Al1 As1 B2 P2 [Imm2, #44], ε_[010] = -3%, uniaxial; HSE06@PBE (remark: doubtful: the step to a band edge, which was taken from another method's bands, may not hold here); calculated smallest direct gap: 1.199 eV
sulvanite-type Cu3NbSe4; PBEsol; volumetric mass density: 5.683 g/cc; average nearest-neighbour interatomic distance: 2.432 Å; a-axis length: 5.595 Å; average Nb-site bond length (4 nearest neighbors): 2.445 Å; vs lab value: a = 5.654 Å (powder)
RbVSe2 [Fddd], no spin; r2SCAN+rVV10; formation energy per atom: -1.11 eV per atom
NaTl-type LiZn (111) surface, 10.5 Å thick; PBEsol; surface energy σ: 0.74 J/m²
Co4 Li7 O12 [C2, #5]; r2SCAN+U; volumetric mass density: 4.16 g/cc; energy relative to competing phases: 68 meV atom⁻¹
Hf1 S1 Se1 [P2/m, #10], ultrathin sheet, 1-layer; PET-OMat-S+D3(BJ) (machine-learned potential); cleavage energy: 0.40 J/m²
Cd3 Ir1 K1 [Pm-3m, #221]; r2SCAN; total magnetic moment per atom: 0.00 μB per atom
Zr2PtGa2 [P4/mbm]; r2SCAN; formation energy per atom: -0.92 eV per atom
Al1 Au2 Cu1 [I-4m2, #119]; PBEsol; volume per atom: 14.9 Å³/atom
Cd1 Cl1 N1 O3 [P2_1, #4]; r2SCAN+rVV10; volume per atom: 14.8 Å³/atom
α-quartz SiO2 [P3121], +2% biaxial strain in the (0001) plane; PBEsol (remark: doubtful); hole effective mass m_h* harmonically averaged over directions: 3.434 m0
Er1 O6 Sc1 W1 [P312, #149]; PET-OMat; temperature derivative of pressure at constant volume and 300 K from a machine-learned interatomic potential: 2.46 MPa/K
B1 H2 O5 V1 [P-1, #2]; r2SCAN; volume per atom: 9.2 Å³/atom
As3 Ga2 In1 [I-4m2, #119], -1.6% biaxial strain parallel to (001); GFN1-xTB (tight binding) (remark: without LO-TO splitting); maximum zone-center phonon frequency (no LO-TO splitting): 244 cm^-1
rock-salt YBi [Fm-3m]; PBEsol; a-axis length: 6.237 Å; volumetric mass density: 8.156 g/cc; average nearest-neighbour interatomic distance: 3.118 Å; mean bond length at the Bi site for 6-fold coordination: 3.118 Å; vs lab value: a = 6.256 Å (NaCl type)
Fe1 Mn1 O3 [C2, #5]; r2SCAN+U; site magnetic moment (max.): 3.89 μ_B; volume magnetization μ_0M: 0.00 T; FM stabilisation energy against the most favourable competing order: -135 meV per magnetic atom